{"formula": "PdNi4Zn5", "sg": "P4/mmm", "xc": "DFT (PBEsol)", "average volume per atom [Å3/atom]": 11.9}
{"formula": "Zn2GeSiSb4", "sg": "I-42m", "xc": "HSE06 hybrid DFT", "average volume per atom [Å3/atom]": 28.1}
{"formula": "CuHf", "sg": "P4/nmm", "xc": "r2SCAN meta-GGA", "average volume per atom [Å3/atom]": 16.7}
{"formula": "RuP", "sg": "Pnma", "xc": "r2SCAN meta-GGA", "average volume per atom [Å3/atom]": 13.5}
{"formula": "L12 Pt3V", "case": "+1% uniaxial strain along [111]", "xc": "DFT (PBEsol)", "average volume per atom [Å3/atom]": 14.6, "experiment": "unstrained Pt3V (Pm-3m): volume = 14.49 Å³/atom (diffraction)"}
{"formula": "Cu3Co4", "sg": "R-3m", "xc": "EAM (force field)", "average volume per atom [Å3/atom]": 11.4}
{"formula": "2H-silver gallium oxide", "xc": "r²SCAN+rVV10", "average volume per atom [Å3/atom]": 11.8, "experiment": "AgGaO2 (Pna21): volume = 13.59 Å³/atom (293 K, diffraction)"}
{"formula": "ordered CsI0.5Br3.5", "sg": "I4/mmm", "xc": "r²SCAN+rVV10", "average volume per atom [Å3/atom]": 40.4}
{"formula": "WSrMg2O6", "sg": "C2/m", "xc": "DFT (PBEsol)", "average volume per atom [Å3/atom]": 13.3}
{"formula": "NiCoPt", "sg": "P3m1", "xc": "HSE06 hybrid DFT", "average volume per atom [Å3/atom]": 13.2}
{"formula": "Al4Rh2MoNb", "sg": "P-4m2", "xc": "r2SCAN meta-GGA", "average volume per atom [Å3/atom]": 15.0}
{"formula": "InAl3As2Bi2", "sg": "P3m1", "xc": "r2SCAN meta-GGA", "average volume per atom [Å3/atom]": 28.6}
{"formula": "CsSnCl3", "sg": "I4/mcm", "xc": "SCAN+rVV10", "average volume per atom [Å3/atom]": 33.2, "experiment": "CsSnCl3 (Pm-3m): volume = 33.35 Å³/atom (diffraction)"}
{"formula": "ordered MgSe0.5Te0.5", "sg": "I-42d", "case": "+1.2% biaxial strain in the (001) plane", "xc": "DFT (PBEsol)", "average volume per atom [Å3/atom]": 29.7}
{"formula": "B2PS", "sg": "P-3m1", "xc": "r²SCAN+rVV10", "average volume per atom [Å3/atom]": 12.8}
{"formula": "BiY4SbSe2", "sg": "P2/m", "xc": "r²SCAN+rVV10", "average volume per atom [Å3/atom]": 26.9}
{"formula": "AlCoFeZr", "sg": "F-43m", "xc": "r2SCAN meta-GGA", "average volume per atom [Å3/atom]": 14.2}
{"formula": "PbUO2(SeO3)2", "sg": "Pmc21", "xc": "r2SCAN meta-GGA", "average volume per atom [Å3/atom]": 16.9, "experiment": "volume = 16.25 Å³/atom (293 K, diffraction)"}
{"formula": "ZrCoTlS3", "sg": "P21/m", "xc": "r2SCAN meta-GGA", "average volume per atom [Å3/atom]": 22.6}
{"formula": "PdSr3Ba", "sg": "I4mm", "xc": "SCAN+rVV10", "average volume per atom [Å3/atom]": 46.9}
{"formula": "Nb5N4", "sg": "I4/m", "xc": "r2SCAN meta-GGA", "average volume per atom [Å3/atom]": 11.6}
{"formula": "Ca3MgO4", "sg": "P-43m", "xc": "HISS", "average volume per atom [Å3/atom]": 16.0}
{"formula": "Mn10C2N3", "sg": "I41md", "xc": "r²SCAN+rVV10", "average volume per atom [Å3/atom]": 10.9}
{"formula": "BiAuOS", "sg": "Cmme", "xc": "DFT (PBEsol)", "average volume per atom [Å3/atom]": 17.9}
{"formula": "CrNb", "sg": "Pm-3m", "xc": "r2SCAN meta-GGA", "average volume per atom [Å3/atom]": 15.0}
{"formula": "Fe2TmSi2", "sg": "I4/mmm", "xc": "r2SCAN meta-GGA", "average volume per atom [Å3/atom]": 15.2}
{"formula": "Pd8Te", "sg": "I4/mmm", "xc": "r2SCAN meta-GGA", "average volume per atom [Å3/atom]": 15.6}
{"formula": "Ca3Y2Mg4", "sg": "P-3m1", "xc": "r2SCAN meta-GGA", "average volume per atom [Å3/atom]": 30.7}
{"formula": "SnPbSeS", "sg": "Pmm2", "xc": "BEEF-vdW", "average volume per atom [Å3/atom]": 28.8}
{"formula": "Y5ScIn2O2", "sg": "Amm2", "xc": "HSE06 hybrid DFT", "average volume per atom [Å3/atom]": 21.9}
{"formula": "TiCaLi2O4", "sg": "I-42m", "xc": "r2SCAN meta-GGA", "average volume per atom [Å3/atom]": 11.1}
{"formula": "BaHo2ZnO5", "sg": "Pnma", "xc": "HSE06+D3", "average volume per atom [Å3/atom]": 13.2, "experiment": "volume = 13.87 Å³/atom (diffraction)"}